Within r2SCAN, Ag2TeS3 [Cc] is found to have a powder SHG coefficient of 35.5 pm/V, a maximum SHG coefficient d for parallel pump and harmonic polarizations of 56.5 pm/V and a nonlinear optical Miller delta δM of 0.109 pm/V.
Within RPBE, Zr5Pb3 [P6_3/mcm] is found to have a mean atomic volume of 24.4 A^3/atom. In the lab, it shows a volume of 23.04 Å³/atom (diffraction).
Within r2SCAN, Ga7BN8 [Cm] (at T = 600 K) is found to have a median MFP of heat-carrying phonons of 70 nm, a median group velocity of heat-carrying phonons of 4.1 km s⁻¹ and a median relaxation time τ of the heat carriers of 13 ps.
Electron carriers in Na6WP4 [P6_3mc] was studied in HSE06+SOC, where its Seebeck coefficient at 600 K and a carrier concentration of 1e+18 cm⁻³ equals -719 μV/K, its Seebeck coefficient at 600 K and a carrier concentration of 1e+19 cm⁻³ equals -520 μV/K, its Seebeck coefficient at 600 K and a carrier concentration of 1e+20 cm⁻³ equals -323 μV/K and its Seebeck coefficient at 600 K and a carrier concentration of 1e+21 cm⁻³ equals -134 μV/K.
ordered Mg0.5Hg0.5Se0.75S0.25 [Pm] was studied in HSE06, where its calculated bandgap equals 1.52 eV.
Within r2SCAN+SOC, valence-band holes in argyrodite Li6O(PO4)Cl (remark: The holes are so heavy that they may hop rather than move in bands, which the calculation assumes) is found to have a maximum PF/τ at 300 K of 3.0 ×10¹⁰ W/(m K² s), a maximum PF/τ at 600 K of 3.7 ×10¹⁰ W/(m K² s) and a maximum PF/τ at 900 K of 4.1 ×10¹⁰ W/(m K² s).
Within PBEsol, Y4N2O3 [C2/m] is found to have a lowest optical-branch frequency at the BZ center (negative for an imaginary mode) of 96.66 cm-1, a direction-averaged optical dielectric constant of 5.436 and a static refractive index n(0) averaged over directions of 2.332.
Within r2SCAN, MgAgZn4 [F-43m] is found to have a N(EF) of 0.24 per eV per atom.
Within r2SCAN, SrAl2 [P4/nmm] is found to have an E_f of -0.28 eV per atom.
A neutral Mn vacancy in Mn3Al2Ge [C2/m] was studied in r2SCAN, where its ΔM_tot per vacancy equals 3.5 Bohr magnetons.
rhodium germanide (RhGe) [P2_1/c] was studied in r2SCAN, where its N(EF) equals 0.11 per eV per atom.
Sr3ZrAl2O9 [P-3m1] was studied in MACE-MPA-0 (machine-learned potential), where its Hill shear modulus equals 67.73 GPa, its Hill-averaged Young's modulus equals 176.8 GPa, its c11 equals 240.2 GPa, its c12 equals 105.2 GPa, its c13 equals 111.5 GPa and its c33 equals 226.8 GPa.